Simulation summary

In experiments on NaZr2(PO4)3 (R-3c), the volume is 14.15 Å³/atom (diffraction). We ran HSE06 on rhombohedral NaZr2(PO4)3 (R-3c) (spin polarization neglected) and found that its volume per atom is 14 Å3/atom.
We ran PBEsol on CaCd2Zn2Te5 (R3m) (+0.75% uniaxial strain along [0001]) and found that its volume per atom is 33 Å3/atom.
When trigonal Cs2Pb2Po(CO3)F2 (P3m1) is calculated with r²SCAN, the volume per atom is 25 Å3/atom.
We ran r²SCAN on La3Mg2Pd4 (C2/m) and found that its volume per atom is 24 Å3/atom.
When As3PO4F4 (P1) is calculated with r2SCAN+D3(BJ), the volume per atom is 16 Å3/atom.
When hexagonal Hf4SiC2As (P-6m2) is calculated with r²SCAN, the volume per atom is 16 Å3/atom.
When YbPuO4 (R-3m) is calculated with r2SCAN+U, the volume per atom is 12 Å3/atom.
In experiments on YCuSi (P63/mmc) at ambient pressure, the volume is 18.49 Å³/atom (diffraction). We ran PBEsol on YCuSi (P4/nmm) (at 3 GPa) and found that its volume per atom is 17 Å3/atom.